With r2SCAN+rVV10, we obtain for Bi2Mg2Y [P-3m1] a principal component of the electric field gradient at the yttrium site of -0.55 ×10²¹ V/m², an asymmetry parameter of the electric field gradient at Y of 0.00, a principal component of the electric field gradient at the magnesium site of -0.15 ×10²¹ V/m², an asymmetry parameter of the electric field gradient at Mg of 0.00, an absolute value of the nuclear quadrupole coupling constant of magnesium of 0.739 MHz and a highest Mg NQR frequency of 0.222 MHz.

Calculations on Ga3Fe2 [P-3m1] with r2SCAN (remark: the magnetic order is undecided) yield a magnetization M of 0.00 μB per atom.

With r2SCAN, we obtain for Al3Cu2Co [P4/mmm] (remark: metallic, and in good metals electrons carry most of the heat) a B/G of 1.79, a longitudinal speed of sound of 6.64 km/s, a shear sound velocity of 3.76 km/s, an average acoustic velocity of 4.18 km/s, a T_Debye of 538 K and a κ_L,min of 1.5 W m⁻¹ K⁻¹.

With r2SCAN+rVV10, we obtain for Pnnm In4Te3(010) on Pnma YF3(010) a work of interfacial separation of 0.20 J m⁻², a minimum interfacial distance of 2.66 Å and an interfacial dipole energy of 0.07 eV.

With r2SCAN, we obtain for CaIrF6 [R-3] a shortest Ir–F bond length of 1.94 Å and a shortest Ca–F bond length of 2.26 Å.

With MACE-MPA-0 (machine-learned potential), we obtain for FeRu4In5 [P4/mmm] (at 2.5 GPa) an atomic volume of 16.6 Å^3/atom.

With r2SCAN+rVV10, we obtain for Cu2CaO3 [Pmmn] a density of states N(E) averaged over approximately E_F ± 0.4 eV of 0.274 states/eV per atom.

With HSE06, we obtain for C on O's site in CsOH [Pnma] (remark: further charges may be stable) a charge-state transition level (+4/+2) referenced to the VBM of 2.01 eV, a charge-state transition level (+4/+2) under the CBM of 3.41 eV, a charge-state transition level (+2/+1) referenced to the VBM of 3.31 eV, a charge-state transition level (+2/+1) under the CBM of 2.11 eV, a charge-state transition level (+1/0) referenced to the VBM of 3.71 eV and a charge-state transition level (+1/0) under the CBM of 1.72 eV.

With r2SCAN, we obtain for Sr4IrZn3 [Pmm2] a calculated E_gap of 0.00 eV.

With r2SCAN+rVV10, we obtain for AuTeSe4 [C2/m] an average interband dielectric loss factor ε″ over the 800–2500 nm band of 21.

With r2SCAN, we obtain for ZnNiSi [P4/nmm] a product of resistivity and electron mean free path along the least favourable axis of 9.34 ×10⁻¹⁶ Ω m².

Calculations on cubic ScPt (110) covered by bcc Mo (110) with r2SCAN+rVV10 yield a work of interfacial separation of 3.59 J m⁻², a minimum interfacial distance of 2.56 Å and a contact potential difference V_CPD of 1.11 eV.

Calculations on F-43m AlSb(110) on Pm-3m Sr3BiN(110) with r2SCAN+rVV10 with HSE06 band edges yield a conduction band offset (AlSb relative to Sr3BiN) of 0.42 eV.

Calculations on MnVNb [Amm2] with r2SCAN yield an E_f of -0.07 eV/atom.

With r2SCAN+rVV10, we obtain for Cm2PoS2 [P-3m1] an energy above hull (E_hull) of 0.0 meV/atom, an E_coh per atom of 5.32 eV/atom, a ρ of 8.99 g/cm^3, a M_tot of 0.00 μB per formula unit and a heat of formation with spin-orbit effects included of -1.878 eV/atom.

Calculations on iridium [P6_3/mmc] with r2SCAN yield a plasma frequency of 8.92 eV, a Fermi velocity v_F (rms) of 6.80 ×10⁵ m/s, a ρ_0 × λ of 4.43 ×10⁻¹⁶ Ω m², a smallest intraband plasma frequency of 8.82 eV, a maximum plasma frequency of 8.97 eV and a product of resistivity and electron mean free path along the most favourable axis of 4.16 ×10⁻¹⁶ Ω m². When Ir (Fm-3m) is measured, the product of resistivity and mean free path is 3.8 10⁻¹⁶ Ω m² (film, 295 K, by Fuchs' model, Fuchs-Sondheimer fit of resistivity against thickness).